First-principles data

With HSE06, we obtain for Ce2CsBr7 (Pnma) a magnitude of the largest Ce magnetic moment within atomic spheres of 0.99 μB.

Calculations on Tl2Al2SSe3 (P3m1) with HISS yield a calculated direct band gap of 2.083 eV.

With r2SCAN, we obtain for ScRh3 (P63/mmc) an enthalpy of formation of -0.6 eV atom⁻¹. In the lab, ScRh3 (Pm-3m) shows a formation enthalpy of -206.8 kJ/mol (powder, direct synthesis calorimetry).

With r2SCAN, we obtain for ZnTe6O13 (R-3) a calculated smallest direct gap of 3.55 eV and a calculated band gap including spin-orbit coupling of 3.44 eV.

Calculations on GaMn7N2 (P4/mmm) with r2SCAN yield a ρλ along the worst axis of 38.3 ×10⁻¹⁶ Ω m² and a transport spin polarization Pt of 19 %.

With r2SCAN, we obtain for SnRhMg (F-43m) a L* (CIELAB colour) of 81, a CIE a* of 1, a colour coordinate b* of 6 and a chroma C* of 6.

Calculations on an O vacancy in zircon-type HfSiO4 with HSE06 yield a metastable (+2/+1) double donor level above the valence band of 3.64 eV, a metastable (+2/+1) double donor level below the conduction band of 3.60 eV, a metastable (+1/0) donor level above the valence band of 3.04 eV, a metastable donor ionization energy (+1/0) of 4.20 eV, a metastable acceptor ionization energy (0/−1) of 6.40 eV and a metastable (0/−1) acceptor level below the conduction band of 0.84 eV.

Calculations on Heusler SnRu2Zr ((001)-plane biaxial strain: +1%, cell clamped out of plane) with MACE-MPA-0 (machine-learned potential) yield a lowest zone-center optical phonon frequency (negative if imaginary) of 185.2 cm⁻¹.

With r2SCAN+rVV10, we obtain for a neutral Cd vacancy in ordered Cd0.5Zn0.5Te (R3m) (Cd-rich) an unrelaxed defect formation energy of 2.94 eV and a variation of the total magnetic moment of 0.0 μB.

Calculations on In4PdCa (Pmma) with r2SCAN yield an interband contribution to ε2 at 0.5 eV of 49, an interband contribution to ε2 at 0.75 eV of 36, an interband contribution to ε2 at 1 eV of 46, an interband contribution to ε2 at 1.25 eV of 56, an interband contribution to ε2 at 1.5 eV of 51 and an interband contribution to ε2 at 2 eV of 27.

With PBEsol+DMFT, we obtain for L10 MnPd (P4/mmm) (+3% uniaxial strain along [001]) a maximum PM-phase persistent d-shell moment of 3.961 μB and a highest instantaneous on-site magnetic moment of the d electrons of 4.045 μB.

Calculations on the interface of SiGe (96.875% Ge) with Al0.625Ga0.375P0.75Sb0.25, coherently strained to (110)-oriented ZnS0.625Te0.375 with HSE06 + SOC yield a valence band lineup (Si0.03125Ge0.96875 measured from Al0.625Ga0.375P0.75Sb0.25) of 0.792 eV, a calculated band gap of Si0.03125Ge0.96875 of 0.742 eV and a calculated band gap of Al0.625Ga0.375P0.75Sb0.25 of 1.578 eV.

Calculations on amorphous Al0.74Si0.18Y0.08Ox with r2SCAN+rVV10 (remark: a learned potential made the glass) yield a harmonic specific heat at 500 K of 0.926 J g⁻¹ K⁻¹ and a harmonic specific heat at 600 K of 0.977 J g⁻¹ K⁻¹.

With r2SCAN+U+rVV10, we obtain for TlYFeCl6 (C2) a μ_0M_s of 0.18 T.

Calculations on the Al4AuPdY2(010) surface (Amm2) (6.5-Å-thick slab) with SCAN+rVV10 (remark: doubtful: it includes the strain energy of another functional's geometry) yield a γ_surf of 1.8 J m⁻².

Calculations on Ba3BO3Br3 (P-1) with r2SCAN+rVV10 yield a distance between the nearest boron and oxygen atoms of 1.38 Å, a distance between the nearest barium and oxygen atoms of 2.57 Å and a distance between the nearest barium and bromine atoms of 3.27 Å.

With HSE06, we obtain for AmCu2LaSrO6 (I4mm) a calculated bandgap energy of 2.3 eV.

With r2SCAN + SOC, we obtain for Li6HfZr2N6 (P-31m) a SOC-corrected r2SCAN band gap of 2.14 eV.

With r2SCAN, we obtain for Ni4TiHf3Ge4 (P-43m) a mass per unit volume of 9.57 g/cc, a formation energy ΔEcp relative to the most competing phases of 8 meV/atom and a cohesive energy Ec of 5.61 eV atom⁻¹.

Calculations on the 121Sb Mössbauer parameters of Sc6SbO12 (R-3) with r2SCAN yield a Sb isomer shift relative to InSb of 8.35 mm/s, a Sb quadrupole coupling constant of -2.57 mm/s, an EFG Vzz (Sb) of 5.86 ×10²¹ V/m² and a Sb quadrupolar asymmetry parameter ηQ of 0.00.

Calculations on TaSrO2N (Pmn21) with r2SCAN shifted to the HSE06 gap yield a calculated absorption onset energy minus bandgap of 0.22 eV, a threshold energy for direct absorption of 10 per micrometer of 3.64 eV, a coefficient of direct absorption for 589 nm light of 0.00 per μm and an ideal solar cell efficiency η (thickness L = 0.5 μm, direct absorption) of 13.7 %.

With r2SCAN+rVV10, we obtain for In6CdAs4Se4 (F-43m) a K0 of 47 GPa.

With r2SCAN+rVV10, we obtain for orthorhombic PtGe(001) on pyroxene-type BiGaO3(001) a shortest distance across the interface of 1.81 Å and a potential step due to the interface dipole of 0.30 eV.

Calculations on a H interstitial defect in NdGa3B4O12 (R32) (at the allowed chemical potentials that minimize its formation energy) with r2SCAN with HSE06 band edges yield a formation energy at the VBM for charge state +1 of -2.04 eV and a formation energy at the VBM for charge state -1 of 6.32 eV.

Calculations on GdMnTeO6 (C2/c) with r2SCAN+U yield a magnetic moment at the Gd site of 6.87 μB and a magnetic moment at the Mn site of 3.37 μB.

Calculations on Ta2FeK3O9 (P-3m1) with HSE06 yield a calculated energy gap for one spin direction of 5.37 eV.

Calculations on α-V2C(111) on CsCl-type ThTe(100) with r2SCAN+rVV10 yield an interface separation energy of 4.00 J m⁻², a shortest distance across the interface of 2.43 Å and a contact potential difference Φ(V2C) − Φ(ThTe) of 0.04 eV.

Calculations on CaFe2O4-type SrIn2O4(100) contacted by cubic VN(100) with r2SCAN+rVV10 with HSE06 band edges (remark: this method failed a lab check: a barrier's change between two metals on one substrate) yield an n-type barrier height of 0.24 eV and a p-type barrier height of 3.25 eV.

Calculations on the Ti4GeSb2(110) surface (I4/mcm) with r2SCAN (remark: on (110), next to Ti) yield a kinetic barrier to dissociation of surface-bound NH3 with the r2SCAN meta-GGA of 0.58 eV, an EFS(NH3 dissociation, adjacent fragments, r²SCAN) of -1.59 eV and a TS energy for NH3 bond scission calculated with the r2SCAN meta-GGA of -0.37 eV.

Calculations on FeCu3O6 (Cmmm) with r2SCAN+U yield a hull distance of 71 meV/atom and a mass per unit volume of 5.78 g/cc.

With r2SCAN+rVV10, we obtain for C12H13N3O5 (P-1) an effective mass of electrons of 6.10 m0.

Calculations on I4/mcm Ta2B(001) on Pm-3m BaZrO3(100) with r2SCAN+rVV10 with HSE06 band edges (remark: this method failed a lab check: a barrier's change between two metals on one substrate) yield an n-type barrier height of 1.06 eV and a p-type barrier height of 3.62 eV.